{"compound": "rhombohedral CsF6Re", "space_group": "R-3, rhombohedral", "method": "DFT (r2SCAN)", "average Bader charge of Cs [e]": 0.96, "average Bader charge of Re [e]": 2.93, "average Bader charge of F [e]": -0.65}
{"compound": "orthorhombic AgAl2Mg", "space_group": "Cmcm, orthorhombic", "method": "DFT (r2SCAN)", "ε_2 at 0.5 eV excluding the intraband (Drude) term": 23, "ε_2 at 0.75 eV excluding the intraband (Drude) term": 32, "ε_2 at 1 eV excluding the intraband (Drude) term": 44, "ε_2 at 1.25 eV excluding the intraband (Drude) term": 29, "ε_2 at 1.5 eV excluding the intraband (Drude) term": 28, "ε_2 at 2 eV excluding the intraband (Drude) term": 30}
{"compound": "P63/mmc Cr2AlC(0001) on Pm-3m NiAl(110)", "method": "r2SCAN+rVV10", "work of separation (WoS) [J/m²]": 4.41, "minimum atom–atom distance between film and substrate [Å]": 2.35, "interfacial contact potential [eV]": -0.229}
{"compound": "tetragonal Co3Rh4", "space_group": "I4/mmm, tetragonal", "method": "DFT (r2SCAN)", "Co 3d orbital occupancy per atom": 7.6, "centre of gravity of the occupied Co 3d states with respect to the Fermi energy [eV]": -3.13, "Rh 4d orbital occupancy per atom": 8.3, "centre of gravity of the occupied Rh 4d states with respect to the Fermi energy [eV]": -2.85}
{"compound": "trigonal Ba5Ir2O9", "space_group": "P321, trigonal", "system": "600 K", "method": "DFT (r2SCAN)", "ω at 50% κ_ph accumulation [cm⁻¹]": 37, "ω at 90% κ_ph accumulation [cm⁻¹]": 159}
{"compound": "rhombohedral AlInO3", "space_group": "R-3, rhombohedral", "method": "DFT (r2SCAN)", "axial strain ε_a (%) at a volume strain of 1%": 0.30, "per cent change in c-axis length for a unit-cell volume change of 1 per cent": 0.39}
{"compound": "triclinic C4H6Cl10Si4", "space_group": "P-1, triclinic", "system": "under an applied pressure of 2 GPa", "method": "HSE06+D3(BJ)", "atomic volume [Å³/atom]": 16.3, "measured": "C4H6Cl10Si4 (P-1) at ambient pressure: volume = 18.94 Å³/atom (293 K, diffraction)"}
{"compound": "monoclinic Cd3S2Se4Zn3", "space_group": "Cm, monoclinic", "method": "hybrid DFT (HSE06)", "E_form [eV atom⁻¹]": -0.80}
{"compound": "Nb2O5 (001) (C2/c)/SrH2 (001) (Pnma) interface", "method": "r2SCAN+rVV10", "work of separation (WoS) [J/m²]": 1.01, "minimum atom–atom distance between film and substrate [Å]": 1.84, "interfacial dipole [eV]": 1.91}
{"compound": "monoclinic Ba6IrPd", "space_group": "C2/m, monoclinic", "method": "r2SCAN+rVV10", "C11 [GPa]": 31.8, "C12 [GPa]": 5.9, "C13 [GPa]": 11.1, "C22 [GPa]": 17.4, "C23 [GPa]": 5.9, "C33 [GPa]": 29.6}
{"compound": "monoclinic BrF8Na2", "space_group": "C2/m, monoclinic", "method": "DFT (r2SCAN)", "V_zz(Na) [×10²¹ V/m²]": -1.12, "η_Q(Na)": 0.16, "absolute value of eQV_zz/h at the sodium nucleus [MHz]": 2.81, "highest-frequency Na NQR line [MHz]": 1.41, "V_zz(Br) [×10²¹ V/m²]": 1.22, "η_Q(Br)": 0.28}
{"compound": "cubic IrMn2Si", "space_group": "F-43m, cubic", "method": "DFT (r2SCAN)", "absolute value of the spin moment μ_S at the Mn site (SOC included) [Bohr magnetons]": 3.46, "absolute value of the spin moment μ_S at the Ir site (SOC included) [Bohr magnetons]": 0.18}